DFT results

Q: What does DD-r²SCANH with spin-orbit coupling give for rhombohedral Li6AgBiO6 (R-3m)?
A: The excess of the least direct gap over the band gap by DD-r2SCANH is 0.22 eV.

Q: What does r²SCAN give for rhombohedral PtCdSn (R-3m)?
A: The share of sunlight that a flat surface absorbs is 26 %, the plasmonic quality −ε1/ε2 at 633 nm is 1.66, the reflectance at 633 nm is 76 %, the transmittance of daylight through a film 10 nm thick is 47 %, the contrast of the reflectance between polarisations at 633 nm is 2 points and the ratio of the second-greatest to the greatest of the three principal plasma energies is 1.

Task: estimate the r²SCAN+rVV10 result for Cr2Se2ICl (Pmm2) (remark: the magnetic order is undecided).
Answer: net moment 1.00 μB/atom

Task: estimate the BLYP result for rhombohedral MgCN2 (R-3m) ((0001)-plane biaxial strain: +2.4%, cell clamped out of plane).
Answer: hole mass (harmonic mean over directions) 1.314 m_e, energy relative to the unstrained cell 6.489 meV/atom and mean in-plane stress, positive in tension 3.825 GPa

Q: What does r²SCAN+U give for triclinic Co2AsO3(AsO4) (P1)?
A: The density is 4.67 g/cm³.

Q: What does r²SCAN+rVV10 give for NaH2P3O6F6 (C2/c)?
A: The density is 2.27 g/cm³ and the cohesive energy is 4.55 eV/atom.

Q: What does PET-OMAD-S (machine-learned potential) give for B1 ZrN?
A: The shear modulus (Hill average) is 134.1 GPa, the Young's modulus (Hill average) is 339.1 GPa, the elastic constant C11 is 530.4 GPa, the elastic constant C12 is 94.75 GPa, the elastic constant C44 is 95.86 GPa and the Poisson's ratio (Hill average) is 0.265.
Measurements on it find a shear modulus of 159 GPa (NaCl type), a Young's modulus of 340 GPa (sound velocity), a C11 of 471 GPa (rock salt), a C12 of 88 GPa (295 K, neutron scattering), a C44 of 138 GPa (rock salt) and a Poisson's ratio of 0.25.

Q: What does LDA (VWN) give for A15 V3Co?
A: The density of states within about 0.2 eV of the Fermi level is 0.817 states/eV per atom.

Task: estimate the r²SCAN result for Na2LiNbO4 (Pc).
Answer: net moment 0.00 μB/atom

Task: estimate the PBE result for cubic Hf3AlO (Pm-3m).
Answer: density 11.16 g/cm³, cohesive energy 6.15 eV/atom and states at Fermi level 1.07 per eV per atom

Task: estimate the r²SCAN+rVV10 result for orthorhombic LiGeBr3 (Pna21).
Answer: largest Brillouin figure n⁷p²/ρv 2824.3 10⁻⁹ m² s/kg, change of the mean refractive index with pressure 68.76 10⁻³ per GPa, largest stress-optic coefficient 58.49 per TPa and largest acousto-optic figure of merit for longitudinal sound 208.7 10⁻¹⁵ s³/kg

Task: estimate the PBEsol result for hexagonal ZrWAlC (P-6m2).
Answer: density 8.843 g/cm³, mean distance to the nearest neighbour 2.346 Å, lattice constant a 3.129 Å, lattice constant c 13.91 Å and mean distance from the Zr site to its 3 nearest neighbours 2.242 Å

Q: What does r²SCAN+rVV10 give for orthorhombic Cs2Hg2ZnPo4 (C222)?
A: The density is 7.40 g/cm³, the energy above competing phases is 21 meV/atom and the cohesive energy is 2.13 eV/atom.

Task: estimate the HSE06@PBE result for the (010) surface of Ga3AlP2As2 (Cm) (9.8 Å film).
Answer: computed band gap 1.48 eV

Task: estimate the r²SCAN+U result for monoclinic Fe3VO6 (C2/m).
Answer: energy of formation -1.84 eV/atom

Q: What does r²SCAN+rVV10 give for tetragonal Ca3Cu2O4I2 (I4/mmm)?
A: The net moment is 0.00 μB/atom.

Q: What does PBEsol with the coupling to phonons give for hexagonal AuTaS2 (P-6m2)?
A: The Sommerfeld coefficient γ is 1.57 mJ/(mol K²).

Task: estimate the r²SCAN+rVV10 result for orthorhombic TlAgS2 (Pna21).
Answer: bulk modulus 57 GPa

Task: estimate the PBE result for trigonal CoO2 (P-3m1).
Answer: net moment 0.00 μB/atom

Task: estimate the PBEsol result for rhombohedral Sc2C (R-3m).
Answer: phonon-limited resistivity at 300 K 39.3 μΩ cm

Task: estimate the DD-r²SCANH with spin-orbit coupling result for triclinic KVTeO5 (P-1).
Answer: computed band gap 5.86 eV

Q: What does r²SCAN give for tetragonal Cs5AgCl4 (P4/mmm)?
A: The static permittivity is 8.0.

Task: estimate the PBE result for trigonal CaMn2As2 (P-3m1) (biaxially strained by -2% in the (0001) plane).
Answer: largest spin moment on one atom 3.516 μB, energy relative to the unstrained cell 6.366 meV/atom and mean in-plane stress, positive in tension -2.292 GPa

Task: estimate the r²SCAN result for trigonal MgCo6Si4Ge2 (P3m1).
Answer: energy of formation -0.26 eV/atom

Task: estimate the r²SCAN result for LuYNi2 (Pmc21).
Answer: density 8.22 g/cm³, energy above competing phases 5 meV/atom, cohesive energy 4.85 eV/atom and states at Fermi level 0.61 per eV per atom

Task: estimate the PBEsol result for D022 TiAl3.
Answer: bulk modulus 111 GPa
When it is measured, the bulk modulus is 105.6 GPa (tI8, polycrystal, average of single-crystal constants).

Q: What does HSE06 give for the neutral V_Zn defect in rhombohedral ZnSiN2 (R3m) (28-site supercell) (remark: doubtful)?
A: The computed widest gap near the Fermi level is 1.111 eV and the net spin moment of the cell is 1.999 μB.

Q: What does PBE give for trigonal Nb5C3Te4 (P-3m1)?
A: The density is 6.94 g/cm³, the energy above competing phases is 30 meV/atom, the cohesive energy is 6.19 eV/atom and the states at Fermi level is 0.23 per eV per atom.

Q: What does vdW-DF2 give for orthorhombic SrPd (Cmcm) (cell parameters taken from LaPd)?
A: The density of states within about 0.2 eV of the Fermi level is 0.218 states/eV per atom and the mean Fermi velocity is 3.751 10⁵ m/s.

Task: estimate the r²SCAN result for Cu3Au-type PtCu3 (uniaxial [001] strain of +1.2%).
Answer: lowest optical phonon at the zone centre (negative if imaginary) 135.8 cm⁻¹

Q: What does r²SCAN+rVV10 give for rhombohedral KSiClO3 (R3m)?
A: The density is 2.11 g/cm³ and the cohesive energy is 4.82 eV/atom.

Q: What does r²SCAN give for cubic HoHg (Pm-3m)?
A: The density is 12.26 g/cm³ and the states at Fermi level is 0.65 per eV per atom.